Computed values

compound  space group  case  method  atomic volume [Å³/atom]  measured
OsO2  P42/mnm  at 10 GPa  PET-OMAD-S (machine-learned potential)  10.2  OsO2 (P42/mnm) at ambient pressure: volume 10.75 Å³/atom (diffraction)
cubic antiperovskite Sr3NSb  -  +2.4% biaxial strain in the (111) plane  PBEsol  28.0  -
BaWON2  Amm2, No. 38  -  r2SCAN  14.2  -
PtIrO4  Cmmm  -  PBEsol  10.7  -
Cs2B9C2N7  Amm2  -  r2SCAN  15.4  -
MoN  P63/mmc, No. 194  -  SevenNet-0 (machine-learned potential)  10.2  MoN (P63mc): volume 10.01 Å³/atom (diffraction)
SrHfO3  Imma, No. 74  -  r2SCAN  13.7  -
B2 LiAg  -  -  r2SCAN  15.5  volume 15.90 Å³/atom (diffraction)
ScAlN2  P-4m2  -  PBEsol  12.3  -
hexagonal Y2O3  P-3m1, No. 164  +1% biaxial strain in the (11-20) plane  PBEsol  13.4  unstrained Y2O3 (Ia-3): volume 14.90 Å³/atom (295 K, diffraction)
KClF4  I4/mcm, No. 140  -  r2SCAN  16.5  -
Dy5Pd2Cd  I4/mcm, No. 140  -  r2SCAN  25.5  -
LiCuBeS2  Fdd2, No. 43  -  r²SCANh  15.3  -
Sb2O3  P63, No. 173  -  PBE  28.1  Sb2O3 (Fd-3m): volume 17.34 Å³/atom (diffraction)
La4Zr3O12  P-1  -  PBE  15.2  -
CdZn(CO3)2  R-3, No. 148  -  r2SCAN  10.4  -
Sn2GeSi5  R3m  -1% biaxial strain in the (100) plane  PBE  24.2  -
Na4NbO4Cl  P-1  -  PBE  15.0  -
CsAuTe  Pmma, No. 51  -  PBE  43.0  volume 39.55 Å³/atom (diffraction)
InGaAl2P4  Pm, No. 6  Pm order with 62% unlike pairs  PBEsol  21.5  -
LaAl2Sb2  P-3m1, No. 164  -  PET-OMat-S (machine-learned potential)  27.3  -
SrCO3  P63mc, No. 186  -  r2SCAN  13.0  SrCO3 (Pnma): volume 12.95 Å³/atom (diffraction)
CuMn5Ge2O12  P1, No. 1  -  r2SCAN  10.1  -
Ti2RuAl  P4/mmm, No. 123  -  MACE-MPA-0 (machine-learned potential)  15.1  -